DFT results

Calculations on AuGeHf4N2 (space group P-6m2) with r2SCAN yield an electrons per atom (filled shells, Hf 5d) of 2.8, a band centre from the Fermi level (filled shells, Hf 5d) of -3.39 eV, an electrons per atom (filled shells, Au 5d) of 9.5, a band centre from the Fermi level (filled shells, Au 5d) of -4.96 eV, an electrons per atom (filled shells, Ge 4s) of 1.4 and a band centre from the Fermi level (filled shells, Ge 4s) of -9.27 eV.
Calculations on Li4S8Ti3 (space group R-3m) with r2SCAN yield a mean Bader charge (Li) of 0.89 e, a mean Bader charge (Ti) of 1.90 e and a mean Bader charge (S) of -1.16 e.
Calculations on Ca2MgO6Te (space group C2/m) with r2SCAN yield a field gradient Vzz (Ca) of -2.56 ×10²¹ V/m², a field gradient's asymmetry (Ca) of 0.44, a quadrupole coupling size (Ca) of 2.53 MHz, a highest NQR line (Ca) of 0.531 MHz, a field gradient Vzz (Mg) of 0.35 ×10²¹ V/m² and a field gradient's asymmetry (Mg) of 1.
With r2SCAN+rVV10, we obtain for P_i^× in AlIn3PSb3 (space group Pmm2) (32 atoms/cell) a net spin moment of the cell of 1 μB and a largest spin moment on one atom of 0.216 μB.
With HSE06 with r2SCAN's spin-orbit shift, we obtain for monolayer GaSe stacked on monolayer PtO2 a calculated lower sheet's gap of 3.429 eV and a calculated upper sheet's gap of 2.983 eV.
Calculations on CoCrO6Te (space group P-31c) with r2SCAN+U yield a states at the Fermi level of 0.27 per eV per atom.
Calculations on LaMgSn2 (space group I-42m) with r2SCAN yield a unscreened plasma energy of free electrons of 1.70 eV, a least unscreened plasma energy over polarisations of 1.42 eV, a lowest plasmon of 12.87 eV, a sunlight absorbed by an opaque piece of 42 %, a daylight through a 10 nm film of 16 % and a width of hyperbolic range of 0.00 eV.
With r2SCAN with spin–orbit coupling, we obtain for Sn2S3 (tin sesquisulfide) (space group P21/m) (remark: The undoped crystal's own electrons and holes change the coefficient by 10 μV/K or more up to 10¹⁸ per cm³ at 600 K and up to 10¹⁹ at 900 K, and the second set's often at heavier doping and lower temperature too. Those values, of which some even have their sign reversed, hang on the gap, and on giving electrons and holes the same relaxation time. r2SCAN usually makes a gap too narrow. HSE06 gives these bands a gap of 0.95 eV) a undoped Seebeck coefficient (third, 300 K) of -1018 μV/K, a undoped Seebeck coefficient (third, 600 K) of -593 μV/K and a undoped Seebeck coefficient (third, 900 K) of -391 μV/K.
With r2SCAN, we obtain for N4NiPu2Sr (space group Cmcm) a formation energy of -1.12 eV/atom.
With HSE06, we obtain for Al2S3SeSn2 (space group Fmm2) a formation energy of -0.74 eV/atom.
Calculations on Al4InSb5 (space group Imm2) with r2SCAN and r2SCAN+rVV10 yield a static dielectric constant of 12.3.
With HSE06, we obtain for the (11-20) surface of Mg3N2 (magnesium nitride) (space group R-3c) (t_film = 5.4 Å) a calculated smallest direct gap of 1.017 eV. When bulk Mg3N2 (Ia-3) is measured, the band gap is 2.8 eV.